Computed values

Within GGA-PBEsol, Zn4BeSeTe4 (Imm2) is found to have a static dielectric constant of 11.0. Within r²SCAN and PBEsol, Bi2GdO4I (P4/mmm) is found to have a static dielectric constant of 27.6. NiHfTeO6 (P-31c) was studied in r²SCAN+U and HSE06, where its static dielectric constant equals 12.8. Within GGA-PBEsol, OsAs4 (C222_1) (remark: doubtful) is found to have a static dielectric constant of 33.7. Within r²SCAN and r²SCAN+rVV10, AgBSe2 (C2/m) is found to have a static dielectric constant of 10.7. Within r²SCAN, Pd2Sc2O7 (Fd-3m) is found to have a static dielectric constant of 20.2. Within GGA-PBEsol, Zn2SiO4 phase II (at 6 GPa) is found to have a static dielectric constant of 10.4. When Zn2SiO4 (R-3) at ambient pressure is measured, the static permittivity is 6.6 (polycrystal, millimetre-wave dielectric measurement). Within r²SCAN+rVV10, HgSb4S8 (C2/c) is found to have a static dielectric constant of 116.0. Measurements on HgSb4S8 (C2/c) find a static permittivity of 27 (livingstonite, single crystal, in the basal plane, 295 K, at microwave frequency, natural crystal, microwave dielectric spectroscopy).